Within DFT-r2SCAN, the V 2p XPS peak of zinc orthovanadate [Cmce, no. 64] (reference: vanadium, in space group 229) is found to have a binding energy from the valence band top of 514.43 eV, a binding energy shift of 2.33 eV, an initial state part of the shift of 0.65 eV and a screening part of the shift of 1.68 eV.
Within SevenNet-0 (machine-learned potential), Sc4Sr2BaO9 [R-3m, no. 166] is found to have a shear modulus (Hill average) of 56.78 GPa, a Young's modulus (Hill average) of 147.0 GPa, an elastic constant C11 of 216.3 GPa, an elastic constant C12 of 75.32 GPa, an elastic constant C13 of 54.92 GPa and an elastic constant C33 of 271.4 GPa.
Within DFT-r2SCAN, RuO5P [C2/c, no. 15] (evaluated at temperature T = 300 K) is found to have a lattice thermal conductivity (a) of 14 W/(m K), a lattice thermal conductivity (b) of 4.3 W/(m K) and a lattice thermal conductivity (c) of 14 W/(m K).
AlNdCaO4 [I4mm, no. 107] was studied in r²SCAN+rVV10, where its energy of formation equals -3.55 eV/atom.
Cd2SnSeTe2 [Immm] was studied in PET-OMat-S (machine-learned potential), where its bulk modulus equals 46 GPa.
Y5V2O12 [C2/m] was studied in r²SCAN+U, where its theoretical band gap equals 0.91 eV.
Within DFT-r2SCAN, BaMg4Ag4 [I4/m] is found to have a quadrupole coupling size (Mg) of 5.23 MHz, a highest NQR line (Mg) of 1.56 MHz, a field gradient Vzz (Ag) of 8.52 ×10²¹ V/m² and a field gradient's asymmetry (Ag) of 0.31.
Within r²SCAN+rVV10, a hexagonal carbon (0001)/cubic beryllium sulfide (110) stack (remark: this method failed a lab check: work of separation) is found to have a work of separation of 0.264 J/m².
Within r²SCAN + SOC, Ti2PbO6 [C2/m, no. 12] (remark: The undoped crystal's own electrons and holes change the coefficient by 10 μV/K or more up to 10¹⁸ per cm³ at 900 K, and the second set's often at heavier doping and lower temperature too. Those values hang on the gap, and on giving electrons and holes the same relaxation time. r2SCAN usually makes a gap too narrow. HSE06 gives these bands a gap of 2.24 eV) is found to have a undoped conductivity over relaxation time (best conducting, 900 K) of 0.0040 ×10¹⁸ per Ω m s, a undoped conductivity over relaxation time (second, 900 K) of 0.0019 ×10¹⁸ per Ω m s and a undoped conductivity over relaxation time (third, 900 K) of 0.0012 ×10¹⁸ per Ω m s.
Within DFT-r2SCAN, wurtzite ZnO [P63mc] (-0.5% uniaxial strain along [1-100]) (remark: without LO-TO splitting) is found to have a top optical phonon of 546 cm-1. Experimentally, unstrained ZnO (P63mc) has a highest zone-centre phonon of 551.7 cm⁻¹ (single crystal, 10 K, inelastic neutron scattering).
TiNiSi-type NiMnSi was studied in DFT-r2SCAN, where its quadrupole coupling size (Ni) equals 3.74 MHz, its highest NQR line (Ni) equals 1.97 MHz, its field gradient Vzz (Si) equals 0.81 ×10²¹ V/m² and its field gradient's asymmetry (Si) equals 0.09.
Fe2Pt6CuAg [Cm] was studied in DFT-r2SCAN, where its volume equals 14.7 Å³/atom.
Within r²SCAN+rVV10 with HSE06 band edges, N on Se's site in HgZnSe2 [I-42d] (in the growth that favours it most) is found to have a formation energy with Fermi level at valence band top (charge +1) of 4.01 eV, a formation energy with Fermi level at valence band top (charge 0) of 3.91 eV and a formation energy with Fermi level at valence band top (charge -1) of 3.93 eV.
CrGaCdO4 [Imma, no. 74] was studied in r²SCAN + SOC, where its orbital moments (spins along a, Cr) equals -0.026 μB and its orbital moments (spins along b, Cr) equals -0.024 μB.
Within DD-r²SCANH, LiKCsSb [P2_1/m, no. 11] is found to have a theoretical band gap of 2.17 eV.
vanadium tetraphosphide [C2/c, no. 15] was studied in DFT-r2SCAN, where its mean Bader basin volume (V) equals 10.2 Å³ and its mean Bader basin volume (P) equals 17.8 Å³.